Calculated properties

According to PBE, tetragonal C3V2Zr (No. 139) (lattice parameters set to ZrTa2C3 values) has a density of states within about 0.2 eV of the Fermi level of 0.680 states/eV per atom.
At the PBEsol level, fluorite-type lanthanum dihydride (No. 225) shows a density of states within about 0.2 eV of the Fermi level of 0.318 states/eV per atom, a mean Fermi velocity of 5.070 10⁵ m/s, a Drude plasma energy (mean over directions) of 3.941 eV and a resistivity times mean free path, ρλ (mean over directions) of 16.75 10⁻¹⁶ Ω m². In experiments on LaH2 (Fm-3m), the plasma energy is 3.88 eV (film, ellipsometry).
According to RPBE, hexagonal titanium diboride has a density of states within about 0.2 eV of the Fermi level of 0.135 states/eV per atom, a Drude plasma energy (mean over directions) of 3.600 eV, a Drude plasma energy (in the basal plane) of 3.713 eV, a Drude plasma energy (along c) of 3.364 eV, a resistivity times mean free path, ρλ (mean over directions) of 22.40 10⁻¹⁶ Ω m² and a resistivity times mean free path, ρλ (in the basal plane) of 20.44 10⁻¹⁶ Ω m².
At the LDA level, tetragonal B3N2Sb (No. 119) shows a density of states within about 0.2 eV of the Fermi level of 0.194 states/eV per atom.
At the PBE level, gamma titanium monoaluminide (2 GPa) shows a density of states within about 0.2 eV of the Fermi level of 0.900 states/eV per atom and a mean Fermi velocity of 3.714 10⁵ m/s.
According to PBEsol, TaAl3 (I4/mmm) (on the lattice of HfAl3) has a density of states within about 0.2 eV of the Fermi level of 0.190 states/eV per atom, a mean Fermi velocity of 3.541 10⁵ m/s, a Drude plasma energy (mean over directions) of 2.016 eV, a Drude plasma energy (in the basal plane) of 1.911 eV, a resistivity times mean free path, ρλ (mean over directions) of 46.91 10⁻¹⁶ Ω m² and a resistivity times mean free path, ρλ (in the basal plane) of 53.90 10⁻¹⁶ Ω m².
At the PBEsol level, tetragonal CuNi (No. 141) (remark: doubtful) shows a density of states within about 0.2 eV of the Fermi level of 1.114 states/eV per atom.
At the r²SCAN+rVV10 level, L21 AlHfNi2 (lattice parameters set to HfNi2Ga values) shows a density of states within about 0.2 eV of the Fermi level of 0.673 states/eV per atom, a mean Fermi velocity of 4.084 10⁵ m/s and a largest spin moment on one atom of 0.000 μB.
According to LDA (VWN), hexagonal Cu2Na (No. 191) has a density of states within about 0.2 eV of the Fermi level of 0.271 states/eV per atom and a mean Fermi velocity of 10.08 10⁵ m/s.
According to SCAN, cubic AuLi3 (No. 225) (+1.5% [001] uniaxial strain) has a density of states within about 0.2 eV of the Fermi level of 0.292 states/eV per atom, a mean Fermi velocity of 7.846 10⁵ m/s, an energy relative to the unstrained cell of 0.118 meV/atom and a uniaxial stress, positive in tension of 0.095 GPa.
At the PBEsol level, AlB2-type scandium diboride shows a density of states within about 0.2 eV of the Fermi level of 0.307 states/eV per atom, a mean Fermi velocity of 6.079 10⁵ m/s, a shear modulus (Hill average) of 202.3 GPa, a Young's modulus (Hill average) of 454.3 GPa, an elastic constant C11 of 512.4 GPa and an elastic constant C12 of 50.40 GPa. When it is measured, the Young's modulus is 480 GPa (experiment quoted from Levchenko et al.).
At the PBE level, beta-cobalt monoaluminide shows a density of states within about 0.2 eV of the Fermi level of 0.433 states/eV per atom, a mean Fermi velocity of 2.956 10⁵ m/s, a Drude plasma energy (mean over directions) of 3.961 eV, a Drude plasma energy (in the basal plane) of 3.953 eV, a Drude plasma energy (along c) of 3.977 eV and a resistivity times mean free path, ρλ (mean over directions) of 17.16 10⁻¹⁶ Ω m².
At the LDA level, tetragonal iridium(IV) oxide (No. 136) (-1.2% (001) biaxial strain) shows a density of states within about 0.2 eV of the Fermi level of 0.461 states/eV per atom.
At the PBEsol level, trigonal AgCuRu (No. 156) (lattice parameters set to AgCuAl values) shows a density of states within about 0.2 eV of the Fermi level of 1.050 states/eV per atom, a mean Fermi velocity of 3.659 10⁵ m/s, a Drude plasma energy (mean over directions) of 5.831 eV, a Drude plasma energy (in the basal plane) of 6.203 eV, a Drude plasma energy (along c) of 5.005 eV and a resistivity times mean free path, ρλ (mean over directions) of 6.898 10⁻¹⁶ Ω m².
According to LDA, NbS2 (R-3m) has a density of states within about 0.2 eV of the Fermi level of 0.544 states/eV per atom and a mean Fermi velocity of 4.744 10⁵ m/s.
According to PBEsol, hexagonal LiMg (No. 187) has a density of states within about 0.2 eV of the Fermi level of 0.486 states/eV per atom, a shear modulus (Hill average) of 9.20 GPa, a Young's modulus (Hill average) of 24.66 GPa, an elastic constant C11 of 41.82 GPa, an elastic constant C12 of 32.55 GPa and an elastic constant C13 of 6.74 GPa.